Computed values

compound, space group, functional, volume per atom [Å3/atom], expt.
tetragonal Ba4CuAuSb2, P4/mmm, BEEF-vdW, 36.1, -
tetragonal Au4MnS4, I-42m, r2SCAN+rVV10, 20.9, -
GdCd3, P63/mmc, DFT (r2SCAN), 23.6, -
cubic ordered Ta0.5Nb0.5Ir3, Fm-3m, DFT (r2SCAN), 14.8, -
rhombohedral Mg4Pd3Au, R-3m, DFT (r2SCAN), 16.1, -
Cs2CuInCl6, Fm-3m, hybrid DFT (HSE06), 27.5, -
ScTa2Co9, R-3m, DFT (r2SCAN), 12.8, -
orthorhombic NaLiNpO4, Imma, DFT (r2SCAN), 13.3, -
hexagonal CsNaS, P-6m2, hybrid DFT (HSE06), 32.6, CsNaS (P4/nmm): volume 30.43 Å³/atom (diffraction)
tetragonal Ca2Ir3PdSi4, P-4m2, DFT (r2SCAN), 16.9, -
orthorhombic PdInSb, Fmmm, MACE-MPA-0 (machine-learned potential), 21.8, -
hexagonal TaTiN2, P-62m, DFT-PBEsol, 10.1, -